r²SCAN+U predicts that double perovskite NiMnIn$_2$O$_6$ (remark: without LO-TO splitting) has a highest-frequency Γ mode without LO–TO splitting of 643 cm^-1. r²SCAN+U shifted to the HSE06 gap gives Ga1 Ni2 O7 Sr2 Y1 in Ima2, #46 a n$_a$(589 nm) of 1.98, a n$_b$(589 nm) of 2.00 and a real part of the refractive index for E ∥ c at 589 nm of 1.99. r²SCAN+rVV10 gives yellow-phase RbSnI$_3$ in Pnma, #62 a 4p orbital population per Rb atom (occupied states) of 6.0, an occupied Rb 4p band center relative to the valence band maximum of -10.77 eV, a 5s orbital population per Sn atom (occupied states) of 2.0, an occupied Sn 5s band center relative to the valence band maximum of -5.43 eV, a 5p orbital population per Sn atom (occupied states) of 1.7 and a 5p orbital population per I atom (occupied states) of 5.4. r2SCAN predicts that B2 Ga1 Sc2 in Cmmm, #65 has a V$_{zz}$(Sc) of -1.34 ×10²¹ V/m², an asymmetry parameter of the electric field gradient at Sc of 0.11, a Sc quadrupolar coupling constant C$_Q$ (absolute value) of 7.15 MHz, a highest-frequency Sc NQR line of 1.53 MHz, a V$_{zz}$(Ga) of -2.45 ×10²¹ V/m² and an asymmetry parameter of the electric field gradient at Ga of 0.22. r2SCAN gives Hg1 Pm2 Se1 in P4/mmm, #123 (remark: 4f moments left out) a net magnetization of 0.00 μB per atom. r2SCAN gives MgRhPt6 in P4/mmm a first-neighbor distance r(Pt–Pt) of 2.75 angstrom, a minimum Mg–Pt interatomic distance of 2.77 angstrom and a minimum Rh–Pt interatomic distance of 2.77 angstrom. r2SCAN gives Nb6VGa in Pm-3 an optical dielectric constant (real part, 633 nm) of -6.0 and an optical dielectric constant (imaginary part, 633 nm) of 27. r²SCAN+rVV10 gives a self-trapped hole polaron in defect chalcopyrite ZnAl$_2$Te$_4$ (remark: no self-trapped carrier was found) an E$_{trap}$ of 0.00 eV. r²SCAN with the coupling to phonons gives Al2 Mo3 Nb3 in R32, #155 a Sommerfeld coefficient γ (r2SCAN, SOC-corrected where applicable) of 34.63 mJ/(mol K²). HSE06 gives the random-alloy phase of GaP$_{1-x}$N$_x$ (x = 0.077) in F$\bar{4}$3m, #216 a calculated band-gap energy (incl. SOC) of 1.90 eV. HSE06 predicts that Br1 O1 Pu1 in P4/nmm, #129 has a calculated smallest direct band-gap energy E$_g$,dir of 2.85 eV. r²SCAN+U, with HSE06's ε∞ predicts that Mn2Ti3O8 in C2/m has a static ε$_r$ of 33.5. r2SCAN predicts that Ga3 Sb3 Zr10 in P$\bar{6}$2m, #189 has a Sb quadrupolar coupling constant C$_Q$ (absolute value) of 132 MHz and a highest-frequency Sb NQR line of 35.5 MHz. r2SCAN gives Al5 Ir1 Rh4 in P4/mmm, #123 a ħω_p (intraband, unscreened) of 4.47 eV, a lowest unscreened intraband plasma energy over electric-field directions of 4.25 eV, a lowest plasmon energy ħω_pl of 20.05 eV, a solar absorptance of an opaque sample of 48 %, a daylight transmittance of a 10 nm film of 33 % and a spectral extent of optical hyperbolicity of 0.00 eV. r²SCANh gives Ca2 Mg1 N2 in C2/m, #12 a calculated E$_g$ of 1.19 eV. r2SCAN predicts that Ba1 O3 Ti1 in P6$_3$/mmc, #194 has an incompressibility of 133 GPa. Experiment gives Ba1 O3 Ti1 (tetragonal perovskite, P4mm) a bulk modulus of 124.6 GPa (290 K, high-pressure neutron powder diffraction). r2SCAN predicts that Cu1 Ni1 Sn4 in P4/mmm, #123 has a cell parameter a of 4.463 angstrom and a unit cell dimension c of 6.343 angstrom. OFR2 predicts that Cr3 Mo1 Nb2 in R$\bar{3}$m, #166 has a volume of 14.3 Å³ per atom. HSE06 predicts that In1 Nb1 O8 P2 in C2/m, #12 has a cell parameter a of 8.744 angstrom, a length of lattice vector b of 5.225 angstrom, a unit cell dimension c of 8.612 angstrom, a ρ$_{calc}$ of 3.357 g/cm³, a mean nearest-neighbour (NN) spacing of 1.668 angstrom and a conventional unit-cell parameter β of 89.81 degrees. r2SCAN gives Ca1 Cu2 Ga4 Y1 in Amm2, #38 a ρ × λ (worst axis) of 26.5 ×10⁻¹⁶ Ω m². HSE06 predicts that the (11-20) surface of SrHfP2 in R3m (11.5 Å film) has a VBM depth below vacuum of 3.59 eV. r2SCAN gives Am1 O6 Sr2 Ta1 in P2$_1$/c, #14 an electron effective mass for density of states calculations of 2.9 m0, a CB effective density of states at 300 K of 1.2e+20 cm^-3, an energy offset of the next same-spin conduction band of 0.00 eV, a spin splitting between the conduction band edges of 1.59 eV, an effective mass of a hole (m*$_h$) of 6.0 m0 and a valence-band density-of-states effective mass of 3.8 m0. r2SCAN predicts that Al2 Ca1 O8 Si2 in P2$_1$, #4 has a volume of 13.2 Å³ per atom. When Al2 Ca1 O8 Si2 (P-1) is measured, the volume is 12.85 Å³/atom (diffraction). r2SCAN predicts that Al3 Ru1 Sn2 Y3 in P$\bar{6}$2m, #189 has a reflectivity for light of wavelength 450 nm of 51 %, a reflectivity for light of wavelength 550 nm of 44 %, a reflectivity for light of wavelength 633 nm of 47 % and a reflectivity for light of wavelength 650 nm of 47 %.